KCuTe (P6_3/mmc) | PBEsol | entropy at 298.15 K 129.30 J/(mol K)
MgMoN2 (P63/mmc), at 12 GPa | r2SCAN | entropy at 298.15 K 44.68 J/(mol K)
Sc2InYN4 (R-3m) | PET-OMAD-S (machine-learned potential) | entropy at 298.15 K 153.76 J/(mol K)
BaCaSe2 (R-3m) | PBEsol | entropy at 298.15 K 161.84 J/(mol K)
SrO (P6_3/mmc), input structure in space group P63/mmc | PBEsol | entropy at 298.15 K 54.12 J/(mol K); vs measured: SrO (Fm-3m): standard entropy 54.4 J/(mol K) (298.15 K, evaluated compilation)
Ga2BP3 (P3m1) | PBEsol | entropy at 298.15 K 129.60 J/(mol K)
rhombohedral BaTiO3 | PET-OMAD-S (machine-learned potential) | entropy at 298.15 K 108.30 J/(mol K); vs measured: BaTiO3 (P4mm): standard entropy 25.8 cal/(mol K) (298 K)
W2IrPt (P4/mmm) | r2SCAN | entropy at 298.15 K 144.32 J/(mol K)
MgBe2N2 (P-3m1) | PBEsol | entropy at 298.15 K 42.660 J/(mol K)
Sc2GaN3 (P-3m1) | PET-OMAD-S (machine-learned potential) | entropy at 298.15 K 104.16 J/(mol K)
2H-SiC, initially wurtzite | r2SCAN | entropy at 298.15 K 16.304 J/(mol K); vs measured: SiC (phase not stated): standard entropy 16.6 J/(mol K) (298 K)
Al2O3 (R-3) | PBEsol | entropy at 298.15 K 54.25 J/(mol K); vs measured: Al2O3 (phase not stated): standard entropy 50.9 J/(mol K) (298 K)
TiRuRhAl (P4mm) | PET-OMAD-S (machine-learned potential) | entropy at 298.15 K 103.52 J/(mol K)
PtSi (P4/nmm) | PET-OMAD-S (machine-learned potential) | entropy at 298.15 K 62.70 J/(mol K)
LuInN2 (I41/amd) | r2SCAN | entropy at 298.15 K 96.84 J/(mol K)
β-Be3N2 | r2SCAN | entropy at 298.15 K 38.990 J/(mol K); vs measured: Be3N2 (cubic, Ia-3): standard entropy 34.13 J/(mol K) (298 K)
AgAlO2 (P63/mmc) | PET-OMAD-S (machine-learned potential) | entropy at 298.15 K 73.00 J/(mol K)
HfZrB4 (P6/mmm) | r2SCAN | entropy at 298.15 K 77.64 J/(mol K)
TaS (P-6m2) | r2SCAN | entropy at 298.15 K 57.96 J/(mol K)
WNi2 (P6/mmm) | PBEsol | entropy at 298.15 K 90.66 J/(mol K)
CaYS2 (P4/mmm) | PET-OMAD-S (machine-learned potential) | entropy at 298.15 K 112.80 J/(mol K)
2H-ZnSe, under 3 GPa pressure | PET-OMAD-S (machine-learned potential) | entropy at 298.15 K 71.52 J/(mol K); vs measured: ZnSe (cubic, F-43m) at ambient pressure: standard entropy 71.1 J/(mol K) (298 K)
CaHgO2 (R-3m) | PET-OMAD-S (machine-learned potential) | entropy at 298.15 K 107.28 J/(mol K)
RbTlO2 (R-3m) | PBEsol | entropy at 298.15 K 125.36 J/(mol K)
CdAlAsTe (R3m) | PET-OMAD-S (machine-learned potential) | entropy at 298.15 K 150.60 J/(mol K)
wurtzite AlAs (P6_3mc) | r2SCAN | entropy at 298.15 K 53.32 J/(mol K); vs measured: AlAs (cubic, F-43m): standard entropy 60.2 J/(mol K) (298 K)
hexagonal close-packed Ir | LDA | entropy at 298.15 K 36.57 J/(mol K); vs measured: Ir (Fm-3m): standard entropy 35.5 J/(mol K) (298.15 K, evaluated compilation)
Sc2PSe (P4/mmm) | PBEsol | entropy at 298.15 K 109.84 J/(mol K)
AlN (R3m) | PBEsol | entropy at 298.15 K 20.22 J/(mol K); vs measured: AlN (P63mc): standard entropy 20.2 J/(mol K) (single crystal, 298 K)
Sr3Se2Te (P-3m1) | PET-OMAD-S (machine-learned potential) | entropy at 298.15 K 256.50 J/(mol K)
TaNbMo2 (P4/mmm) | PBEsol | entropy at 298.15 K 121.84 J/(mol K)
hcp Ca | PBEsol | entropy at 298.15 K 42.65 J/(mol K); vs measured: Ca (α, Fm-3m): standard entropy 41.42 J/(mol K) (298.15 K)